First-principles data

1. ScAlTe3 (Ama2): HSE computed E_g (direct) 1.39 eV, computed band gap including spin-orbit coupling 1.18 eV
2. Mo₂VFrO₈ (P3̄m1, trigonal): r²SCAN+U atomic volume 19.6 Å^3/atom
3. Ga₂BN₃ (Imm2, orthorhombic), P = 2.5 GPa: MACE-MPA-0 (machine-learned potential) atomic volume 9.3 Å^3/atom
4. TaZrMo4 (F-43m), on the lattice of HfZrMo4: MACE-MPA-0 (machine-learned potential) lowest optical-branch frequency at the BZ center (negative for an imaginary mode) 101.0 1/cm
5. LaMgB5O10 (P21/c): r²SCAN electron m* (∥ b) 24 m0
6. GaZnTi₄C₂ (P6̄m2, hexagonal): r²SCAN Fermi-level density of states 0.45 per eV per atom
7. HgSr₂O₃ (R3̄m, rhombohedral): r²SCAN+rVV10 magnetic moment 0.00 μB/atom
8. AuMoAsS (P3m1, trigonal): r²SCAN+rVV10 density ρ 9.07 g cm⁻³, cohesive energy (E_coh) 4.43 eV atom⁻¹
9. BaCu₄TiO₁₇P₄ (P42₁2, tetragonal): r²SCAN and HSE06 low-frequency dielectric constant 7.8
10. In₂AgSr (Cmcm, orthorhombic), neutral In-on-Sr antisite, vs. pure elements, 32 atoms/cell: PET-OMat-S (machine-learned potential) E_f 1.35 eV
11. Zn₂Ba₃P₄ (C2/m, monoclinic): HSE formation energy per atom -0.96 eV atom⁻¹
12. MgSb₂Te₂Se₂ (R3̄m, rhombohedral): HSE computed band-gap energy 0.76 eV
13. TiTe2 (Pa-3): DFT-LDA (remark: doubtful) formation energy per atom -0.48 eV atom⁻¹; vs measured: TiTe2 (P-3m1): formation enthalpy -50.9 kcal/mol
14. Sr3Pt8Ge (R3m): r²SCAN Fermi-level density of states g(E_F) in the presence of SOC 0.55 per eV per atom
15. L12 Pt₃Ti: MEAM (force field) atomic volume 15.3 Å^3/atom; vs measured: volume 14.80 Å³/atom (diffraction)
16. PdKCsC₂ (P3m1, trigonal): GGA-PBEsol lowest optical-branch frequency at the BZ center (negative for an imaginary mode) 35.48 1/cm, mean high-frequency relative permittivity 5.428, n_∞ (orientational average) 2.330